Mn9Au31 (space group #83) was studied in r²SCAN, where its average volume per atom equals 17.0 Å^3/atom. In the lab, it shows a volume of 15.88 Å³/atom (diffraction).

C32H16O6 (space group #14) (at p = 2 GPa) was studied in HSE06+D3(BJ), where its average volume per atom equals 9.0 Å^3/atom. As measured, C32H16O6 (P21/c) at ambient pressure has a volume of 10.56 Å³/atom (diffraction).

Within r²SCAN, Y5RhAu4 (space group #123) is found to have an average volume per atom of 22.4 Å^3/atom.

Within PET-OMat-S (machine-learned potential), ordered Mg0.5Cd0.5Se (space group #8) is found to have an average volume per atom of 28.4 Å^3/atom.

Within r2SCAN+rVV10, Cs3AuSe (space group #11) is found to have an average volume per atom of 41.0 Å^3/atom.

Pt3B (space group #182) was studied in r²SCAN, where its average volume per atom equals 13.7 Å^3/atom.

cesium hexachlororhenate(IV) (Cs2ReCl6) (space group #225) was studied in SCAN, where its average volume per atom equals 29.8 Å^3/atom. Measurements on Cs2ReCl6 (Fm-3m) find a volume of 29.96 Å³/atom (diffraction).

Within r²SCAN, Cd2Pb3S3Se2 (space group #44) is found to have an average volume per atom of 32.7 Å^3/atom.

Within rSCAN, Ta3Rh (space group #225) is found to have an average volume per atom of 16.7 Å^3/atom.

Within r²SCAN, Y5Ru2Zn (space group I4/mcm) is found to have an average volume per atom of 24.4 Å^3/atom.

Sr4Ir (space group #43) was studied in r²SCAN, where its average volume per atom equals 44.6 Å^3/atom.

Mg3NTe2 (space group #8) was studied in r2SCAN+rVV10, where its average volume per atom equals 24.7 Å^3/atom.

Within HSE06, CoNi3Cu2Sn2 (space group #69) is found to have an average volume per atom of 12.9 Å^3/atom.

Within CHGNet 0.3.0 (machine-learned potential), RbCuWO4 (space group I-4) (-1.5% biaxial strain in the (001) plane) is found to have an average volume per atom of 20.3 Å^3/atom.

BaSrZn4 (space group Immm) was studied in r²SCAN, where its average volume per atom equals 26.6 Å^3/atom.

SrAu4Bi4 (space group #87) was studied in LDA, where its average volume per atom equals 25.8 Å^3/atom.